{"formula": "monoclinic tungsten(IV) oxide", "xc": "HSE06", "atomic volume [Å³/atom]": 11.0, "expt.": "volume 11.09 Å³/atom (diffraction)"}
{"formula": "RbHgInBr4", "sg": "C2/m", "xc": "r2SCAN+rVV10", "atomic volume [Å³/atom]": 37.3}